The measured electron affinity of Nb is 89 kJ/mol.

I's electron affinity is 295 kJ/mol.

In the gas phase, Ta has an electron affinity of 32 kJ/mol as a free atom.

What is the electron affinity of Fe? It is 15 kJ/mol.